Within r2SCAN+rVV10, Ta3SeI7 (space group P63mc, no. 186) is found to have a calculated electronic band gap of 0.73 eV.
Cu2SiTe3 (space group Pnnm) was studied in HSE, where its calculated electronic band gap equals 1.05 eV.
Within GGA-PBEsol, La4Bi3Te (space group P2/c, no. 13) (+1% biaxial strain in the (100) plane, other dimensions held) is found to have a calculated electronic band gap of 0.00 eV.
Within HSE, KAgBeF5 (space group C2/c, no. 15) is found to have a calculated electronic band gap of 2.95 eV.
Ce2NiPuS5 (space group Cmc21, no. 36) was studied in HSE, where its calculated electronic band gap equals 0.16 eV.
As measured, ZnO (P63mc) has a band gap of 3.2 eV (bulk). rock-salt ZnO (space group Fm-3m) was studied in HSE, where its calculated electronic band gap equals 2.74 eV.
Within HSE, barium ditelluride (space group I4/mcm, no. 140) is found to have a calculated electronic band gap of 1.12 eV.
SrLaNO (space group R3m, no. 160) was studied in r²SCAN, where its calculated electronic band gap equals 1.95 eV.
Within HSE, Li4Ce3Ge4 (space group Immm, no. 71) is found to have a calculated electronic band gap of 0.00 eV.
antifluorite dipotassium telluride (+1.5% uniaxial strain along [001]) was studied in MN12-SX, where its calculated electronic band gap equals 2.18 eV.
PmLuSe3 (space group Cmcm, no. 63) was studied in HSE (remark: 4f levels left out), where its calculated electronic band gap equals 1.08 eV.
Ca3Al2N4 (space group Pnna, no. 52) was studied in HSE, where its calculated electronic band gap equals 3.63 eV.
Re2P5 (space group P-1, no. 2) was studied in HSE, where its calculated electronic band gap equals 1.16 eV.
Within HSE, vanadium(IV) fluoride (space group Pbam, no. 55) is found to have a calculated electronic band gap of 4.00 eV.
Within vdW-DF3-opt1, a (101)-oriented surface of Rh4Pt (space group I4/m, no. 87) (9.7 Å film) is found to have a calculated electronic band gap of 0.00 eV.
AuAsO4 (space group Cc, no. 9) was studied in HSE, where its calculated electronic band gap equals 3.55 eV.
Mg4Te3I2 (space group I-4m2) was studied in HSE, where its calculated electronic band gap equals 3.58 eV.
Within HSE, Tl3V5O14 (space group P31m, no. 157) is found to have a calculated electronic band gap of 2.92 eV.
Within HSE, Tl3Y2PuSe6 (space group C2/m, no. 12) is found to have a calculated electronic band gap of 1.83 eV.
Tl3PrPm2Te6 (space group C2/m, no. 12) was studied in HSE (remark: 4f levels left out), where its calculated electronic band gap equals 0.93 eV.
In experiments on RhPdO2 (R-3m), the band gap is 0 eV (metallic, no gap). RhPdO2 (space group R-3m, no. 166) was studied in HSE, where its calculated electronic band gap equals 0.00 eV.
Within GGA-PBEsol, Co5GaC2 (space group Immm) (+1% biaxial strain in the (001) plane) is found to have a calculated electronic band gap of 0.00 eV.
AlBP2 (space group Pmn21, no. 31) was studied in evGW@r2SCAN, where its calculated electronic band gap equals 1.46 eV.
Within HSE, BaY2MgO5 (space group Immm, no. 71) is found to have a calculated electronic band gap of 4.48 eV.
Ta2WVS8 (space group Pmm2) was studied in HSE06+D3(BJ), where its calculated electronic band gap equals 0.00 eV.
As measured, RuP4 (P-1) has a band gap of 0.64 eV (h, triclinic, powder, 400 to 550 K, thermal gap, twice the resistivity activation energy, resistivity vs temperature). triclinic ruthenium tetraphosphide was studied in r2SCAN+rVV10, where its calculated electronic band gap equals 1.33 eV.
Within GGA-PBEsol, La3Pt6CuAu2 (space group C2/m) is found to have a calculated electronic band gap of 0.00 eV.
YZr3F15 (space group P-1, no. 2) was studied in HSE, where its calculated electronic band gap equals 8.11 eV.
Within HSE, MgTi3O6 (space group R3, no. 146) is found to have a calculated electronic band gap of 0.56 eV.
MnInNO (space group Pmc21, no. 26) was studied in GGA-PBEsol (remark: not the ground state), where its calculated electronic band gap equals 0.00 eV.
HfGa (space group Cmcm, no. 63) was studied in r²SCAN, where its calculated electronic band gap equals 0.00 eV.
Hf8Ni4As3P (space group Cm, no. 8) (+1.5% biaxial strain in the (001) plane, other dimensions held) was studied in GGA-PBEsol, where its calculated electronic band gap equals 0.00 eV.